Simulation summary

With PBEsol, we obtain for a substitutional bismuth impurity at the selenium site in MgCd$_{2}$SSe$_{2}$ (Cmc2$_{1}$, no. 36) (1-in-12 replacement) (remark: doubtful) a calculated max. energy gap near E$_{F}$ of 0.437 eV.
With HSE12s, we obtain for intermetallic ZrPb (Cmcm, no. 63) a softest optical mode frequency at q = 0 (negative if unstable) of 18.71 cm-1.
Calculations on InSiSe$_{3}$ (C2/m, no. 12) with r²SCAN+rVV10 yield a NN Si–Se separation of 2.28 Å and a NN In–Se separation of 2.75 Å.
Calculations on rubidium cerium yttrium selenide (Rb$_{3}$Ce$_{2}$YSe$_{6}$) (C2/m, no. 12) with r²SCAN+rVV10 yield a largest on-site spin moment (sphere-integrated) of 1.02 μ_B.
With r²SCAN with HSE06's shift, we obtain for Si$_{0.56}$Mg$_{0.44}$O$_{x}$ glass (remark: a learned potential made the glass) a calculated Tauc band gap of 5.900 eV and a n at 633 nm of 1.585.
With TASK, we obtain for AgIn(SeO$_{4}$)$_{2}$ (C2/m, no. 12) a calculated difference between the minimum direct gap and the fundamental gap with the TASK functional of 0.16 eV.
Calculations on BeB$_{2}$C$_{2}$ (Pmmn, no. 59) with r2SCAN yield a mass per unit volume of 2.33 g/cm^3, an energy above the convex hull of competing phases of 12 meV/atom and a crystal binding energy relative to isolated atoms of 6.43 eV atom⁻¹.
With PET-MAD-S 1.6 (machine-learned potential), we obtain for BaCdPCl (R3m, no. 160) (remark: without LO-TO splitting) a highest-frequency Γ mode without LO–TO splitting of 237 cm-1.
Calculations on CeCrOS2 (C2/m) with r2SCAN yield a Fermi-level DOS projected onto Ce 5d orbitals (per eV per Ce atom) of 0.024, a Fermi-level DOS projected onto Ce 4f orbitals (per eV per Ce atom) of 1.99, a Fermi-level DOS projected onto Cr 3d orbitals (per eV per Cr atom) of 0.14, a Fermi-level DOS projected onto O 2p orbitals (per eV per O atom) of 0.005 and a Fermi-level DOS projected onto S 3p orbitals (per eV per S atom) of 0.031.
With PBEsol, we obtain for the (010) face of silver bismuth telluride (Ag$_{5}$BiTe$_{6}$) (C2/m, no. 12) (18.6 Å thick film) a surface formation energy of 0.50 J m-2.
Calculations on copper molybdenum oxide (Cu$_{3}$Mo$_{2}$O$_{9}$) (P$\bar{1}$, no. 2) with r2SCAN yield a ΔH$_{f}$ of -1.52 eV atom⁻¹.
With MN15, we obtain for yttrium gallium nitride (YGaN$_{2}$) (P$\bar{3}$m1, no. 164) a calculated E$_{g}$ of 2.77 eV.
Calculations on intermetallic MnAuZn$_{2}$ (I$\bar{4}$m2, no. 119) with PET-OMat-S (machine-learned potential) yield a ΔH$_{f}$ of -0.10 eV atom⁻¹.
Calculations on Na$_{2}$CaGeCl$_{6}$ (R3, no. 146) (-2.25% (0001) biaxial strain, out-of-plane dimension fixed) with r2SCAN yield a total energy per atom referenced to zero strain of 5.485 meV/atom and a ⟨σ$_{∥}$⟩ (tension positive) of -1.597 GPa.
With r²SCAN, corrected for spin-orbit coupling, we obtain for orthorhombic bismuth tantalate a calculated E$_{g}$ of 3.27 eV. In the lab, BiTaO4 (P-1) shows a band gap of 2.77 eV (powder, UV-visible diffuse reflectance).
Calculations on F-43m ZnS(110) on F-43m CdSe(110) with r²SCAN+rVV10 with HSE06 band edges yield a valence band offset E$_{v}$(film) − E$_{v}$(substrate) of -0.54 eV and a conduction band offset E$_{c}$(film) − E$_{c}$(substrate) of 1.48 eV.
With r2SCAN, we obtain for lithium manganese arsenide (LiMnAs) (P4/nmm, no. 129) an E_above_hull of 0.0 meV/atom, a crystal binding energy relative to isolated atoms of 3.27 eV atom⁻¹ and a mass per unit volume of 4.17 g/cm^3. In the lab, LiMnAs (P4/nmm) shows a density of 4.02 g/cm³ (LiMnP type, measured density).
With HSE06, we obtain for Cs$_{3}$Sb$_{2}$Br$_{6}$Cl$_{3}$ (P$\bar{3}$m1, no. 164) a calculated direct band gap of 2.55 eV, a calculated band-gap energy (incl. SOC) of 2.45 eV and a calculated minimum direct band gap with spin-orbit coupling of 2.45 eV.
With HSE06+BSE, we obtain for BaAlBO$_{3}$F$_{2}$ (P6$_{3}$/m, no. 176) a binding energy E$_{b}$ of the lowest-energy direct exciton of 1.582 eV and a BSE refractive index at 589 nm of 1.705.
Calculations on intermetallic Ba$_{2}$CaAu$_{3}$Sn$_{4}$ (P$\bar{4}$m2, no. 115) with r2SCAN yield a V/N of 28.2 Å³ per atom.
With r²SCAN+rVV10, we obtain for sodium magnesium tin arsenide (Na$_{2}$Mg$_{3}$SnAs$_{4}$) (Cm, no. 8) a ΔH$_{f}$ of -0.63 eV atom⁻¹.
With r²SCAN+SOC, we obtain for hole transport in gallium molybdenum oxide (Ga$_{2}$MoO$_{6}$) (P4$_{2}$/mnm, no. 136) (remark: The undoped crystal's own electrons and holes change the coefficient by 10 μV/K or more up to 10¹⁸ per cm³ at 900 K, and the second set's often at heavier doping and lower temperature too. Those values hang on the gap, and on giving electrons and holes the same relaxation time. r2SCAN usually makes a gap too narrow. HSE06 gives these bands a gap of 2.00 eV) a thermoelectric power (TEP) at 600 K with doping of 1e+18 per cubic centimetre of 656 μV/K, a thermoelectric power (TEP) at 600 K with doping of 1e+19 per cubic centimetre of 458 μV/K, a thermoelectric power (TEP) at 600 K with doping of 1e+20 per cubic centimetre of 264 μV/K and a thermoelectric power (TEP) at 600 K with doping of 1e+21 per cubic centimetre of 101 μV/K.
With r2SCAN, we obtain for In$_{0.55}$Zn$_{0.31}$Al$_{0.14}$O$_{x}$ glass (remark: a learned potential made the glass) a static relative permittivity of 14.299.
Calculations on Ba$_{5}$Si$_{2}$N$_{6}$(001) (P2$_{1}$2$_{1}$2$_{1}$, no. 19) (top layer Ba, then BaN) with r2SCAN (remark: The ionisation energy lies outside the usual range, so it may be wrong) yield a surface formation energy of 0.75 J m-2.